Experiment gives Co2FeGe (Fm-3m) a formation enthalpy of -46 kJ/mol, or -0.12 eV per atom (at 298 K, by direct synthesis calorimetry). Calculations on Heusler Co2FeGe with HSE06+D3 yield an energy of formation of -0.37 eV per atom.

With r2SCAN meta-GGA, we obtain for the (110) surface of ZrPt5Zn4 (P4/mmm) (4.1 Å film) a work function of 4.49 eV.

Calculations on monoclinic TiNb5 (C2/m, #12) with r2SCAN meta-GGA yield an energy of formation of 0.01 eV per atom.

With PET-OMat-S (machine-learned potential), we obtain for hexagonal SrNiPdSi (P63mc, #186) an energy of formation of -0.58 eV per atom.

Calculations on Si0.05B0.6N0.27H0.08 glass (density 2.475 g/cm³) with r2SCAN+rVV10 (remark: a learned potential made the glass; this method failed its lab check; its conductivities tend to be low) yield a Allen-Feldman thermal conductivity (600 K) of 1.94 W/(m K).

With r2SCAN+rVV10, we obtain for Ag3TaSe3S (R3m) a rms displacement at 298 K (Ag, c) of 0.192 Å, a rms displacement at 298 K (Ag, perpendicular to c) of 0.191 Å, a rms displacement at 298 K (Ta, c) of 0.115 Å, a rms displacement at 298 K (Ta, perpendicular to c) of 0.115 Å, a rms displacement at 298 K (Se, c) of 0.160 Å and a rms displacement at 298 K (Se, perpendicular to c) of 0.150 Å.

With HSE06 hybrid DFT, we obtain for rhombohedral FrCmSe2 (R-3m, #166) a calculated least direct gap of 2.64 eV and a calculated band gap with spin-orbit coupling of 2.39 eV.

Calculations on monoclinic BeSe2 (C2/m, #12) with SCAN+rVV10 yield a density of states within about 0.2 eV of the Fermi level of 0.162 states/eV per atom and a mean Fermi velocity of 5.214 10⁵ m/s.